DFT results

formula & space group & system & method & remark & result & experimental value \\
\hline
C$_2$H$_6$O$_6$P$_2$Pu & P2$_1$/c, monoclinic & - & r2SCAN+rVV10 & - & bulk modulus 20 GPa & - \\
silver aluminium sulfide & P3m1, trigonal & +3% biaxial strain in the (0001) plane, other dimensions held & HISS & - & calculated E$_g$^dir 3.459 eV & unstrained AgAlS2 (I-42d): band gap = 3.13 eV (single crystal, room-temperature gap) \\
C7H14BiNO2S2 & P21 & - & r2SCAN shifted to the HSE06 gap + SOC & - & RI at 589 nm (14° from the c axis) 1.93; refractive index at 589 nm for light polarized at 34° to a 1.99; refractive index n along [010] at λ = 589 nm 2.00 & - \\
MgAu2Zn & I-4m2 & - & DFT-r2SCAN & - & cell volume per atom 16 Å³/atom & - \\
S$_2$Sc$_3$Te$_2$ & C2/m, monoclinic & - & DFT-r2SCAN & - & unscreened Drude plasma energy 2.77 eV; minimum principal-axis bare plasma energy ħω_p,min 2.16 eV; lowest plasmon energy 1.10 eV; extent of the optically clear region above the plasmon energy 0.07 eV; solar absorptance of an opaque sample 67 %; T$_{lum}$ (film thickness 10 nm) 48 % & - \\
PS$_5$W & C2/c, monoclinic & - & DFT-HSE06 & - & heat of formation -0.2 eV/atom & - \\
Ta2VO6 & P42/mnm & +2% biaxial strain in the (100) plane, other dimensions held & r2SCANh & not the ground state & calculated VBM–CBM gap 1.1 eV & - \\
Sm$_3$SbO$_3$ & #12 & - & DFT-r2SCAN & 4f levels left out & mass per unit volume 7.37 g cm⁻³ & - \\
Pt$_4$Si$_3$TiY$_2$ & P-4m2, tetragonal & - & DFT-r2SCAN & - & absolute local spin moment on Ti including SOC 0.16 μ_B & - \\
SbSe$_6$Ti$_2$ & C2/m, monoclinic & - & r2SCAN+rVV10 & - & elastic constant C$_{46}$ 17.6 GPa & - \\
AuAlS2 & Cmme & - & r2SCAN + SOC & - & spin splitting of the valence band 0.00 meV; linear-in-k valence-band spin-splitting parameter 0.00 eV Å; SOC-induced conduction-band spin splitting 0.00 meV; spin-splitting parameter α of the conduction band 0.00 eV Å & - \\
zinc-blende GaP & F-43m & O on P's site next to Zn on Ga's site & DFT-r2SCAN & - & E$_b$ (positive if bound) for (O$_{\mathrm{P}}$–Zn$_{\mathrm{Ga}}$)[0] formed from O$_{\mathrm{P}}$[+] + Zn$_{\mathrm{Ga}}$[-] 0.86 eV; E$_b$ (positive if bound) for (O$_{\mathrm{P}}$–Zn$_{\mathrm{Ga}}$)[2-] formed from O$_{\mathrm{P}}$[-] + Zn$_{\mathrm{Ga}}$[-] -0.18 eV & - \\
LaPdSb$_2$ & P4/nmm, tetragonal & - & r2SCAN+rVV10 & - & pressure derivative of the highest mode frequency 2.7 cm-1/GPa; −∂ln ν/∂ln V for the topmost phonon mode 1.13; γ$_{min}$ for phonon modes with ω ≥ 50 cm-1 0.6; volumetric elastic modulus 71 GPa & - \\
KTl3Cl4 & Im-3m & - & r2SCAN+rVV10 & - & bulk modulus 30 GPa & - \\
Ni$_2$Pt & P-3m1, trigonal & - & BEEF-vdW & - & density of electronic states g(E) within roughly 0.2 eV on either side of the Fermi level 1.586 states/eV per atom; mean magnitude of the group velocity on the Fermi surface 2.772 10⁵ m/s; electron spin polarization in an energy window around E$_F$ -76.27 %; largest local magnetic moment (spin contribution) 0.747 μ_B & - \\
LiYSnWO6 & P21 & - & DFT-r2SCAN & - & mass per unit volume 6.31 g cm⁻³; energy relative to the most stable decomposition products 104 meV atom⁻¹; cohesive energy (E$_{coh}$) 5.92 eV/atom & - \\
TlInSe2 & R3m & - & HSE06+D3 & - & calculated VBM–CBM gap 0.7 eV & TlInSe2 (I4/mcm): band gap = 1.21 eV (single crystal, indirect) \\
AsLa$_4$ & Pm-3m, cubic & - & DFT-HSE06 & - & VRH Poisson's ratio 0.333; polycrystalline longitudinal sound velocity 3.401 km/s; transverse elastic wave velocity in the polycrystal 1.704 km/s; Debye temperature Θ$_D$ from the average sound velocity 166.2 K & - \\
GdInPdPt & P6$_3$mc, hexagonal & - & DFT-r2SCAN & - & ratio of absorption cross-section to particle volume for a small sphere suspended in water at wavelengths of 400 to 700 nm 23 μm²/μm³; ratio of absorption cross-section to particle volume for a small sphere suspended in water at wavelengths of 700 to 1350 nm 6.0 μm²/μm³ & - \\
L21 Co$_2$MnSn & - & at 600 K & DFT-r2SCAN & - & phonon frequency at which cumulative κ$_{lat}$ reaches 50% of the total 114 cm^-1; phonon frequency at which cumulative κ$_{lat}$ reaches 90% of the total 218 cm^-1 & - \\
Ba$_2$Mn$_3$O$_{18}$Se$_6$ & P2$_1$/c, monoclinic & - & r2SCAN+U & - & heat of formation -1.6 eV/atom & - \\
AgBaSbSr & F-43m, cubic & - & r2SCAN+rVV10 & - & single-axis rms displacement u$_{rms}$ (Ba, 298 K) 0.118 angstrom; single-axis rms displacement u$_{rms}$ (Sr, 298 K) 0.124 angstrom; single-axis rms displacement u$_{rms}$ (Ag, 298 K) 0.172 angstrom; single-axis rms displacement u$_{rms}$ (Sb, 298 K) 0.114 angstrom & - \\
Br$_2$ORb$_4$ & I4/mmm, tetragonal & holes in the valence band & r2SCAN + SOC & The undoped crystal's own electrons and holes change the coefficient by 10 μV/K or more up to 10¹⁹ per cm³ at 900 K, and the second set's often at heavier doping and lower temperature too. Those values hang on the gap, and on giving electrons and holes the same relaxation time. r2SCAN usually makes a gap too narrow. HSE06 gives these bands a gap of 1.70 eV & Seebeck coefficient at 900 K and a carrier concentration of 1e+18 cm⁻³ 178 μV K⁻¹; Seebeck coefficient at 900 K and a carrier concentration of 1e+19 cm⁻³ 572 μV K⁻¹; Seebeck coefficient at 900 K and a carrier concentration of 1e+20 cm⁻³ 389 μV K⁻¹; Seebeck coefficient at 900 K and a carrier concentration of 1e+21 cm⁻³ 188 μV K⁻¹ & - \\
Ba$_2$GeS$_4$ & P2$_1$/m, monoclinic & holes in the valence band & HSE06 + SOC & - & Seebeck coefficient at 900 K and a carrier concentration of 1e+18 cm⁻³ 688 μV K⁻¹; Seebeck coefficient at 900 K and a carrier concentration of 1e+19 cm⁻³ 490 μV K⁻¹ & - \\